According to r²SCAN+rVV10, CH2N4 [#1] has a heat capacity C_v at 50 K of 21.7 J/(mol K), a heat capacity C_v at 100 K of 38.5 J/(mol K), a heat capacity C_v at 200 K of 51.1 J/(mol K), a heat capacity C_v at 298 K of 66.5 J/(mol K), a heat capacity C_v at 600 K of 112.7 J/(mol K) and a heat capacity C_v at 1000 K of 141.4 J/(mol K). Experiment gives it a heat capacity of 76.51 J/(mol K) (298.15 K, vacuum adiabatic calorimetry).
According to r²SCAN, Ba6Y2W3O18 [#166] has a heat capacity C_v at 50 K of 154 J/(mol K), a heat capacity C_v at 100 K of 319 J/(mol K), a heat capacity C_v at 200 K of 499 J/(mol K), a heat capacity C_v at 298 K of 589 J/(mol K), a heat capacity C_v at 600 K of 682 J/(mol K) and a heat capacity C_v at 1000 K of 708 J/(mol K).
According to r²SCAN+rVV10, yttrium(III) chloride (YCl3) [#12] has a heat capacity C_v at 50 K of 35.6 J/(mol K), a heat capacity C_v at 100 K of 64.0 J/(mol K), a heat capacity C_v at 200 K of 87.2 J/(mol K), a heat capacity C_v at 298 K of 93.6 J/(mol K), a heat capacity C_v at 600 K of 98.0 J/(mol K) and a heat capacity C_v at 1000 K of 99.2 J/(mol K). In the lab, YCl3 (C2/m) shows a heat capacity of 23.41 cal/(mol K) (298 K).
According to r²SCAN, SrMg2Ga2N4 [Cm] has a heat capacity C_v at 50 K of 22.5 J/(mol K), a heat capacity C_v at 100 K of 67.5 J/(mol K), a heat capacity C_v at 200 K of 134.1 J/(mol K), a heat capacity C_v at 298 K of 171.0 J/(mol K), a heat capacity C_v at 600 K of 207.9 J/(mol K) and a heat capacity C_v at 1000 K of 217.8 J/(mol K).
At the r²SCAN+U level, Fe3Al2Si3O12 [#9] shows a heat capacity C_v at 50 K of 32 J/(mol K), a heat capacity C_v at 100 K of 112 J/(mol K), a heat capacity C_v at 200 K of 248 J/(mol K), a heat capacity C_v at 298 K of 334 J/(mol K), a heat capacity C_v at 600 K of 440 J/(mol K) and a heat capacity C_v at 1000 K of 476 J/(mol K). In the lab, Fe3Al2Si3O12 (almandine, Ia-3d) shows a heat capacity of 350.3 J/(mol K) (298 K).
According to r²SCAN, Cu2HgSnSe3S [#8] has a heat capacity C_v at 50 K of 81.6 J/(mol K), a heat capacity C_v at 100 K of 140.8 J/(mol K), a heat capacity C_v at 200 K of 180.0 J/(mol K), a heat capacity C_v at 298 K of 190.4 J/(mol K), a heat capacity C_v at 600 K of 196.8 J/(mol K) and a heat capacity C_v at 1000 K of 198.4 J/(mol K).
According to r²SCAN+rVV10, Ag2MnGaSe4 [#82] has a heat capacity C_v at 50 K of 84.0 J/(mol K), a heat capacity C_v at 100 K of 142.4 J/(mol K), a heat capacity C_v at 200 K of 180.8 J/(mol K), a heat capacity C_v at 298 K of 190.4 J/(mol K), a heat capacity C_v at 600 K of 197.6 J/(mol K) and a heat capacity C_v at 1000 K of 198.4 J/(mol K).
At the r²SCAN level, MgP [#136] shows a heat capacity C_v at 50 K of 7.0 J/(mol K), a heat capacity C_v at 100 K of 21.0 J/(mol K), a heat capacity C_v at 200 K of 37.6 J/(mol K), a heat capacity C_v at 298 K of 43.6 J/(mol K), a heat capacity C_v at 600 K of 48.2 J/(mol K) and a heat capacity C_v at 1000 K of 49.2 J/(mol K).
At the r²SCAN level, MgMoN2 [#194] shows a heat capacity C_v at 50 K of 2.0 J/(mol K), a heat capacity C_v at 100 K of 14.8 J/(mol K), a heat capacity C_v at 200 K of 46.4 J/(mol K), a heat capacity C_v at 298 K of 67.2 J/(mol K), a heat capacity C_v at 600 K of 89.6 J/(mol K) and a heat capacity C_v at 1000 K of 96.0 J/(mol K).
According to r²SCAN, Li2Al2Si3O10·2H2O [Fdd2] has a heat capacity C_v at 50 K of 48 J/(mol K), a heat capacity C_v at 100 K of 136 J/(mol K), a heat capacity C_v at 200 K of 262 J/(mol K), a heat capacity C_v at 298 K of 343 J/(mol K), a heat capacity C_v at 600 K of 462 J/(mol K) and a heat capacity C_v at 1000 K of 513 J/(mol K).
According to r²SCAN, tetragonal lutetium digermanate (Lu2Ge2O7) has a heat capacity C_v at 50 K of 36 J/(mol K), a heat capacity C_v at 100 K of 92 J/(mol K), a heat capacity C_v at 200 K of 165 J/(mol K), a heat capacity C_v at 298 K of 205 J/(mol K), a heat capacity C_v at 600 K of 251 J/(mol K) and a heat capacity C_v at 1000 K of 265 J/(mol K). Experiment gives Lu2Ge2O7 (P41212) a heat capacity of 220 J/(mol K) (polycrystal, 298 K, DSC at 350-1000 K).
At the r²SCAN level, Ag2CuPO4 [#1] shows a heat capacity C_v at 50 K of 52.8 J/(mol K), a heat capacity C_v at 100 K of 91.2 J/(mol K), a heat capacity C_v at 200 K of 129.6 J/(mol K), a heat capacity C_v at 298 K of 152.0 J/(mol K), a heat capacity C_v at 600 K of 181.6 J/(mol K) and a heat capacity C_v at 1000 K of 192.0 J/(mol K).